{"compound": "InAlVF₆ (indium aluminum vanadium fluoride)", "space_group": "P312", "method": "r²SCAN+U", "Weiss temperature [K]": -1.4}
{"compound": "Zr₃B₄ (zirconium boride)", "space_group": "Immm", "method": "r2SCAN", "Weiss temperature [K]": 14}
{"compound": "Mn(BF₄)₂", "space_group": "Pnma", "method": "r²SCAN+U", "Weiss temperature [K]": -1.4}
{"compound": "Na₂Ti₃Cl₈ (sodium titanium chloride)", "space_group": "C2/m", "method": "r²SCAN+U", "Weiss temperature [K]": -98}
{"compound": "AgFeCr₂O₈ (silver iron chromium oxide)", "space_group": "P-3m1", "method": "r²SCAN+U", "Weiss temperature [K]": 5.6}
{"compound": "Cu₂O₃ (copper oxide)", "space_group": "Cmmm", "method": "r2SCAN", "Weiss temperature [K]": 296}
{"compound": "Li₂Mn₃Cl₈ (lithium manganese chloride)", "space_group": "Cmce", "method": "r²SCAN+U", "Weiss temperature [K]": 1.8}
{"compound": "Cu2Ge3O8", "space_group": "C2/m", "method": "r²SCAN+U", "Weiss temperature [K]": -10}
{"compound": "SrGeRuO₆", "space_group": "P-31c", "method": "r2SCAN", "Weiss temperature [K]": -50}
{"compound": "C₂₀H₂₀CoN₆O₁₀", "space_group": "P-1", "method": "r²SCAN+rVV10", "Weiss temperature [K]": -1.7}
{"compound": "Li₄VBr₆F", "space_group": "Cm", "method": "r²SCAN+U+rVV10", "Weiss temperature [K]": -1.0}
{"compound": "K₂OsF₆ (potassium osmium fluoride)", "space_group": "P-3m1", "method": "r2SCAN", "Weiss temperature [K]": -4.2}
{"compound": "NiFeTa₄O₁₂ (nickel iron tantalum oxide)", "space_group": "Cmmm", "method": "r²SCAN+U", "Weiss temperature [K]": -9.8}
{"compound": "Ni₂PtF₈ (nickel platinum fluoride)", "space_group": "C2/m", "method": "r²SCAN+U", "Weiss temperature [K]": -53}
{"compound": "CsGdW2O8", "space_group": "P-3m1", "method": "r2SCAN", "Weiss temperature [K]": -1.1}
{"compound": "AgCrO₄ (silver chromium oxide)", "space_group": "P2₁/c", "method": "r2SCAN", "Weiss temperature [K]": -205}
{"compound": "La₂MgMnO₆ (lanthanum magnesium manganese oxide)", "space_group": "R-3", "method": "r²SCAN+U", "Weiss temperature [K]": -21}
{"compound": "FeAl₂TeO₈", "space_group": "Cmmm", "method": "r²SCAN+U", "Weiss temperature [K]": -23}
{"compound": "RbGdMnSe3", "space_group": "Cmcm", "method": "r2SCAN", "Weiss temperature [K]": -152}
{"compound": "YScIrO6", "space_group": "P-31c", "method": "r2SCAN", "Weiss temperature [K]": -259}
{"compound": "Ni₃TeO₆", "space_group": "R-3", "lab value": "Ni3TeO6 (R3): Curie-Weiss temperature = -49 K (from the magnetic susceptibility)", "method": "r²SCAN+U", "Weiss temperature [K]": -26}
{"compound": "Sc2ZrZn3", "space_group": "P4/mmm", "method": "r2SCAN", "Weiss temperature [K]": 47}
{"compound": "Li5MoBr8", "space_group": "Cmmm", "method": "r²SCAN+U", "Weiss temperature [K]": -1.5}
{"compound": "Sr-Sc-In compound SrSc₂In₂", "space_group": "P4/mbm", "method": "r2SCAN", "Weiss temperature [K]": 194}